First-principles data

optPBE-vdW run on ZrFeCoGa in F-43m finished: computed band gap = 0.00 eV
r2SCAN with spin–orbit coupling run on RbVBr3 in P63/mmc finished: magnetic anisotropy constant = -0.097 MJ/m³, magnetic anisotropy energy = -0.090 meV per magnetic atom
r2SCAN+rVV10 run on Tl3Mg2UTe6 in C2/m finished: electron density of states mass = 3.6 m_e, effective density of conduction states at 300 K = 1.7e+20 per cm³, distance to the next conduction band of its spin = 0.08 eV, hole mass = 3.4 m_e, hole density of states mass = 3.9 m_e, effective density of valence states at 300 K = 2e+20 per cm³
DFT-r2SCAN run on RhIr2Zn in C2/m finished: reflectance (450 nm) = 65 %, reflectance (550 nm) = 69 %, reflectance (633 nm) = 73 %, reflectance (650 nm) = 74 %
SevenNet-l3i5 (machine-learned potential) run on Cs4RbAgO2Se in P4/mmm finished: elastic constant C44 = 3.87 GPa, Poisson's ratio (Hill average) = 0.345, longitudinal speed of sound in a polycrystal = 2.656 km/s, transverse speed of sound in a polycrystal = 1.291 km/s, elastic Debye temperature = 128.4 K
WC run on hexagonal Mn3Sn in P63/mmc finished: density of states within about 0.2 eV of the Fermi level = 0.840 states/eV per atom, spin polarisation near the Fermi level = -25.77 %, largest spin moment on one atom = 3.242 μB; vs experiment: ordered moment 2.54 μB (single crystal, for Mn, single-crystal neutron diffraction at 300 K)
r2SCAN+U shifted to the HSE06 gap run on BaBe2VF8 in R-3 finished: onset of direct absorption at 1 per μm = 8.60 eV, computed onset above band gap = 3.89 eV, onset of direct absorption at 10 per μm = 10.25 eV, direct absorption at 589 nm = 0.00 per μm, efficiency of an ideal solar cell 0.5 μm thick by direct absorption = 0.0 %
BLYP run on BaAg2SnS4 in I222 finished: volume = 28.6 Å³/atom; vs experiment: volume 24.78 Å³/atom (diffraction)
DFT-r2SCAN run on CuCmS2 in P21/c finished: computed band gap with spin-orbit coupling = 1.50 eV
DFT-r2SCAN run on Sr2Ni2Ge in C2/c finished: interband ε2 (3 eV) = 8.7, interband ε2 (5 eV) = 5.6
r2SCAN+rVV10 run on C7H12Cl2O in P-1 finished: energy above hull = 129 meV/atom, cohesive energy = 4.24 eV/atom, density = 1.42 g/cm³
r2SCAN with spin–orbit coupling run on ordered OsAs1.5P0.5 in Pm finished: valence spin splitting = 160 meV, conduction spin splitting = 45 meV
DFT-r2SCAN run on BaGa2 in Imma finished: plasma frequency = 2.25 eV, rms Fermi velocity = 5.54 ×10⁵ m/s, resistivity times mean free path = 56.6 ×10⁻¹⁶ Ω m², lowest plasma frequency = 1.86 eV, highest plasma frequency = 2.62 eV, resistivity times mean free path along best axis = 43.0 ×10⁻¹⁶ Ω m²
DFT-r2SCAN run on Ca2CuRuO6 in P21/c finished: site moments (Cu) = -0.87 μB, site moments (Ru) = 1.35 μB
DFT-r2SCAN run on EuAuAs(0001) surface in P63/mmc, terminated by a half layer of Eu over AuAs finished: work function = 2.16 eV
DFT-r2SCAN run on K2CuCdF6 in P4/mmm finished: mean electron mass = 20.00 m_e
r2SCAN with spin–orbit coupling run on PbGaO(BO3) in Pnma, conduction-band electrons finished: Seebeck coefficient at 300 K (doping 1e+18 per cm³) = -630 μV/K, Seebeck coefficient at 300 K (doping 1e+19 per cm³) = -432 μV/K, Seebeck coefficient at 300 K (doping 1e+20 per cm³) = -238 μV/K, Seebeck coefficient at 300 K (doping 1e+21 per cm³) = -72 μV/K
DFT-r2SCAN run on Ba6Ca2Ru3TaO18 in Cm finished: energy above hull = 10 meV/atom, cohesive energy = 5.75 eV/atom, density = 6.21 g/cm³, formation energy with spin-orbit coupling = -2.609 eV/atom
DFT-r2SCAN run on BeS in R3m finished: energy of formation = -1.22 eV/atom; vs experiment: BeS (F-43m): formation enthalpy -233 kJ/mol (298 K, thermochemical tables)
DFT-r2SCAN run on Ta2V11 in R-3m finished: plasma frequency = 2.61 eV, rms Fermi velocity = 2.15 ×10⁵ m/s, resistivity times mean free path = 17.7 ×10⁻¹⁶ Ω m², lowest plasma frequency = 2.27 eV, highest plasma frequency = 2.76 eV, resistivity times mean free path along best axis = 16.1 ×10⁻¹⁶ Ω m²
r2SCAN+rVV10 with HSE06 band edges run on cubic NaBr (100) deposited on cubic CdTe (100) finished: valence offset (film less substrate) = -2.12 eV, conduction offset (film less substrate) = 1.93 eV
r2SCAN with spin–orbit coupling run on ordered Cd0.5Zn0.5S in P-4m2, holes finished: Seebeck coefficient at 900 K (doping 1e+18 per cm³) = 732 μV/K, Seebeck coefficient at 900 K (doping 1e+19 per cm³) = 534 μV/K, Seebeck coefficient at 900 K (doping 1e+20 per cm³) = 340 μV/K, Seebeck coefficient at 900 K (doping 1e+21 per cm³) = 168 μV/K
r2SCAN with spin–orbit coupling run on La3RuI3 in P21/m (remark: The undoped crystal's own electrons and holes change the coefficient by 10 μV/K or more up to 10²⁰ per cm³ at 300 K, up to 10²⁰ at 600 K and up to 10²¹ at 900 K, and the second set's often at heavier doping and lower temperature too. Those values hang on the overlap, and on giving electrons and holes the same relaxation time. r2SCAN can close a real gap. HSE06 gives these bands a gap of 0.14 eV) finished: undoped Seebeck coefficient (300 K) = 7 μV/K, undoped Seebeck coefficient (600 K) = 19 μV/K, undoped Seebeck coefficient (900 K) = 27 μV/K
DFT-r2SCAN run on Ce4N2Te2S in C2/m finished: net moment = 0.44 μB/atom
DFT-r2SCAN run on V2WCr in Immm finished: states at the Fermi level per eV per atom of its element (V 3d) = 1.10, states at the Fermi level per eV per atom of its element (W 5d) = 0.47, states at the Fermi level per eV per atom of its element (Cr 3d) = 0.67
DFT-r2SCAN run on Pt5HgP in P4/mmm finished: resistivity times mean free path along worst axis = 17.0 ×10⁻¹⁶ Ω m²
r2SCAN+rVV10 with HSE06 band edges run on Ca3In2As4 in Pnnm, interstitial hydrogen atom (H_i), in the growth that favours it most finished: formation energy with Fermi level at valence band top (charge +1) = 1.16 eV, formation energy with Fermi level at valence band top (charge -1) = 2.32 eV
DFT-r2SCAN run on AcURu2 in R-3m finished: absorption of a small sphere in water (400 to 700 nm) = 11 μm²/μm³, absorption of a small sphere in water (700 to 1350 nm) = 3.2 μm²/μm³
r2SCAN with spin–orbit coupling run on C8H7BF3K in Pca21 finished: valence spin splitting = 0.00 meV, conduction spin splitting = 0.00 meV
DFT-PBEsol run on L12 Fe3Ni in Pm-3m, (111) surface, 4.0 Å film finished: surface energy = 2.51 J/m2
r2SCAN with HSE06 band edges run on Ti3SnO7 in P21/m, oxygen vacancy (V_O), site 2e at 0.34 0.25 0.45 (remark: further charges may be stable; By its imaginary polar vibration the perfect crystal would distort at 0 K, and these numbers are for the undistorted form) finished: zero phonon line (hole capture at charge 0) = 1.84 eV, relaxation energy (hole capture at charge 0) = 0.82 eV, mean phonon energy (hole capture at charge 0) = 36 meV, classical barrier to nonradiative capture (hole capture at charge 0) = 0.32 eV, emission peak if radiative (hole capture at charge 0) = 1.02 eV, emission width at 300 K (hole capture at charge 0) = 0.52 eV
r2SCAN+rVV10 run on P6/mmm ZrB2(10-11) on Pnma BaCl2(001) (remark: this method failed a lab check: work of separation) finished: work of separation = 0.732 J/m²